Simulation summary

Calculations on BS₃Sm [Pna2₁, #33] (temperature: 300 K) with r²SCAN yield a frequency below which phonons contribute 50% of κ_L in 100 nm grains of 43 cm⁻¹ and a frequency below which phonons contribute 90% of κ_L in 100 nm grains of 106 cm⁻¹. With r²SCAN, we obtain for Ag₃P₆Si₃Sn₂ [I4̄3m, #217] an electric field gradient V_zz at Ag of 6.05 ×10²¹ V/m², an EFG asymmetry (Ag) of 0.90, an electric field gradient V_zz at Sn of -13.5 ×10²¹ V/m², an EFG asymmetry (Sn) of 0.00, an electric field gradient V_zz at Si of -0.055 ×10²¹ V/m² and an EFG asymmetry (Si) of 0.00. Calculations on HfSn2S6 [R-3] with optPBE-vdW yield a lowest zone-center optical phonon frequency (negative if imaginary) of 17.01 cm⁻¹. With r²SCAN, we obtain for Ho5Ir3 [P63/mcm] an average Ho Bader charge of 1.40 e and an average Ir Bader charge of -2.33 e. Calculations on CrV₄W₄ [I4/mmm, #139] with r²SCAN yield an ε_2 at 3 eV excluding the intraband (Drude) term of 21 and an ε_2 at 5 eV excluding the intraband (Drude) term of 18. With r²SCAN, we obtain for CuO₃Y(100) [Pbcm, #57] (outermost layer YO₂, subsurface O) an outward displacement of the outermost O atoms relative to the slab centre of -0.04 angstrom and an outward displacement of the outermost Y atoms relative to the slab centre of -0.23 angstrom. Calculations on Ag₂BGaS₄ [I4̄, #82] with r²SCAN yield a largest electro-optic tensor element r_ij of 3.39 pm/V, a maximum n³r of 58.0 pm/V and a maximum electro-optic figure of merit n³r/ε (ε along the field) of 6.17 pm/V. With r²SCAN+rVV10, we obtain for Bi₄Hg₃Sb₂ [P1̄, #2] a bandgap calculated with spin–orbit coupling (SOC) of 0.00 eV. With r²SCAN+rVV10, we obtain for AsCs₅F₂Se₄ [Amm2, #38] a shortest As–Se bond length of 2.31 angstrom and a shortest Cs–F bond length of 2.82 angstrom. Calculations on AgCuY₃Zn [I4/mmm, #139] with GGA-PBEsol yield a polycrystalline shear wave velocity of 2.274 km/s and a θ_D from elastic constants of 271.4 K. With GW (G0W0 from r²SCAN), we obtain for BaO₇P₂Zn [P1̄, #2] a calculated VBM–CBM gap of 7.9 eV. Calculations on the 155Gd Mössbauer spectrum of CaCu5-type Co₅Gd with r²SCAN yield an isomer shift δ at the Gd site referred to a source embedded in SmPd₃ of 0.19 mm/s and a Mössbauer quadrupole coupling of gadolinium of 6.85 mm/s. Calculations on a neutral Pd antisite on the Hf site (PdHf) in HfPd₃ [Pm3̄m, #221] (supercell of 32 atoms) with r²SCAN yield an average outward relaxation of the first-neighbor shell around the defect of 0.014 angstrom and a maximum host-atom displacement Δr_max of 0.014 angstrom. Calculations on CaGe₂Ir₂ [I4/mmm, #139] with HSE yield a calculated VBM–CBM gap of 0.0 eV. Calculations on HfOZr₃ [Pm3̄m, #221] with r²SCAN yield an electric field gradient V_zz at Hf of 0.00 ×10²¹ V/m², an electric field gradient V_zz at Zr of 0.58 ×10²¹ V/m², an EFG asymmetry (Zr) of 0.00, a magnitude of C_Q(Zr) of 2.49 MHz, a maximum zirconium nuclear quadrupole resonance (NQR) frequency of 0.746 MHz and an electric field gradient V_zz at O of 0.00 ×10²¹ V/m². With PET-OMAD-S (machine-learned potential), we obtain for CuMo₂Rh [Pmmm, #47] a ΔH_f of 0.0 eV atom⁻¹. Experiment gives O2Sn (P42/mnm) a C33 of 449.6 GPa (cassiterite (rutile structure), 298 K), a C44 of 103.1 GPa (single crystal, 300 K) and a C66 of 207 GPa (single crystal, ultrasonic pulse superposition). Calculations on rutile O₂Sn [P4₂/mnm, #136] with HSE06+D3 yield an elastic stiffness coefficient c33 of 467 GPa, an elastic stiffness coefficient c44 of 104 GPa and an elastic stiffness coefficient c66 of 218 GPa. With r²SCAN+U, we obtain for FeMoF6 [P2/c] a ΔH_f of -2.7 eV atom⁻¹. With r²SCAN, we obtain for Ag₂CaMg [R3̄m, #166] a spectral extent of optical hyperbolicity of 0.00 eV and a mean ε2 over 800–2500 nm (interband only, no Drude term) of 22. With r²SCAN shifted to the HSE06 gap, we obtain for K2NaBiO4 [I-4] a threshold energy for direct absorption of 1 per micrometer of 3.23 eV, a calculated absorption onset energy minus bandgap of 0.02 eV, a threshold energy for direct absorption of 10 per micrometer of 3.56 eV, an α_direct at λ = 589 nm of 0.00 per μm and an ideal solar cell efficiency for a 0.5 μm thick absorber with direct absorption only of 2.6 %. Calculations on NTi₃ [Cmmm, #65] (fixed Ti₃O cell) with r²SCAN yield a lowest zone-center optical phonon frequency (negative if imaginary) of 188.9 cm⁻¹, an e-ph coupling constant of 0.338 and an electron mean free path λ (300 K) of 5.513 nm. With r²SCAN+rVV10 with HSE06 band edges, we obtain for trigonal selenium(101̄0)/α-BiNbO₄(110) a valence band lineup (Se measured from BiNbO₄) of 2.38 eV and a conduction band lineup (Se measured from BiNbO₄) of -0.188 eV. With r²SCAN + SOC, we obtain for hole-type charge carriers in KO₂Sc [R3̄m, #166] a Seebeck coefficient at 300 K and a carrier concentration of 1e+18 cm⁻³ of 664 uV/K, a Seebeck coefficient at 300 K and a carrier concentration of 1e+19 cm⁻³ of 467 uV/K, a Seebeck coefficient at 300 K and a carrier concentration of 1e+20 cm⁻³ of 280 uV/K and a Seebeck coefficient at 300 K and a carrier concentration of 1e+21 cm⁻³ of 136 uV/K. Calculations on Al₂Ho [Fd3̄m, #227] with r²SCAN yield a superconducting gap parameter Δ without local 4f moments of 0.095 meV, a λ_L (no 4f moments) of 62 nm, a ξ (no 4f moments) of 620 nm, a phonon-enhanced Sommerfeld coefficient of 6.6 mJ/(K² mol of formula units), an electronic density of states N(E_F) for both spin directions of 0.65 per eV per atom and a plasma frequency of 3.8 eV. Calculations on α-BaCu₂S₂(100) on orthorhombic calcium titanate (100) with r²SCAN+rVV10 yield a work of separation (WoS) of 1.34 J m-2, a smallest cross-interface atomic separation of 2.52 angstrom and an interfacial dipole energy of -1.03 eV. Calculations on As vacancy in Ti2Ir2BiAs [Pm] (site 1b at 0.62 0.5 0.39) with DD-RSH-CAM (remark: further charges may be stable) yield a (+/0) thermodynamic transition level above the valence band edge of 0.32 eV, a (+/0) thermodynamic transition level below the conduction band edge of 0.70 eV, a (0/-) thermodynamic transition level above the valence band edge of 0.43 eV, a (0/-) thermodynamic transition level below the conduction band edge of 0.59 eV, a (-/2-) thermodynamic transition level above the valence band edge of 0.81 eV and a (-/2-) thermodynamic transition level below the conduction band edge of 0.21 eV. With r²SCAN+U, we obtain for CoFeNiO₄ [Imma, #74] an energy above hull (E_hull) of 12 meV atom⁻¹ and a theoretical density of 5.73 g/cm³. With PET-MAD-S 1.6 (machine-learned potential), we obtain for the (010) surface of Pd4BiAs3 [Imm2] (12.0 Å film) a surface energy σ of 1.0 J m-2. Calculations on C₁₅H₂₀N₄ [C2/m, #12] with HSE yield a calculated VBM–CBM gap of 3.7 eV. Calculations on PdPt₈W₂ [C2/m, #12] with r²SCAN yield an electric field gradient V_zz at W of 3.71 ×10²¹ V/m². As measured, ThO2 (cubic, Fm-3m) at ambient pressure has a thermal conductivity of 10 W/(m K) (ceramic, 293 K). Calculations on ThO2 [Fm-3m] (at 12 GPa) with PET-MAD-S 1.6 (machine-learned potential) yield a directionally averaged lattice thermal conductivity κ_L at 300 K of 21.10 W/(m K) and a Tr(κ_L)/3 at 300 K with zero isotopic mass variance of 21.11 W/(m K). Calculations on GeLa₁₂Si₆ [Im3̄, #204] with r²SCAN yield an ε_2 at 0.5 eV excluding the intraband (Drude) term of 44, an ε_2 at 0.75 eV excluding the intraband (Drude) term of 42, an ε_2 at 1 eV excluding the intraband (Drude) term of 34, an ε_2 at 1.25 eV excluding the intraband (Drude) term of 30, an ε_2 at 1.5 eV excluding the intraband (Drude) term of 29 and an ε_2 at 2 eV excluding the intraband (Drude) term of 22.